rhombohedral MgBiO3 [R-3] ((10-10) biaxial strain, ε = -2%) was studied in MACE-MPA-0 (machine-learned potential), where its volume equals 13.6 Å3/atom.
Within HSE06 hybrid DFT, lakargiite (CaZrO3) ((010) biaxial strain, ε = +1.6%) is found to have a volume of 13.2 Å3/atom. Measurements on unstrained CaZrO3 (Pnma) find a volume of 12.87 Å³/atom (diffraction).
Within r2SCAN meta-GGA, trigonal CsRbTeF6 [P3] is found to have a volume of 18.8 Å3/atom.
Within r2SCAN meta-GGA, orthorhombic Sc4PtZn3 [Pmmm] is found to have a volume of 18.2 Å3/atom.
Ga2AlP2As [Imm2] (+1% biaxial strain in the (010) plane) was studied in DFT (PBEsol), where its volume equals 21.3 Å3/atom.
Within r2SCAN+rVV10, BaSrAuAl [R3m] is found to have a volume of 37.4 Å3/atom.
orthorhombic CoPtZrSi2 [F222] was studied in r2SCAN meta-GGA, where its volume equals 14.6 Å3/atom.
Within r2SCAN meta-GGA, trigonal Al4SiC2 [P3] is found to have a volume of 13.4 Å3/atom.
rhombohedral MgCd2ZnTe4 [R3m] (ordered, space group R3m, 40% unlike pairs) was studied in PET-OMat-S (machine-learned potential), where its volume equals 34.2 Å3/atom.
monoclinic ZnCrO3 [C2/c] was studied in r2SCAN+U, where its volume equals 10.5 Å3/atom.
Within r2SCAN meta-GGA, tetragonal YMn2B2 [I4/mmm] is found to have a volume of 12.4 Å3/atom.
hexagonal Ta2N [P-31m] (spin-unpolarized) was studied in r2SCAN meta-GGA, where its volume equals 13.3 Å3/atom.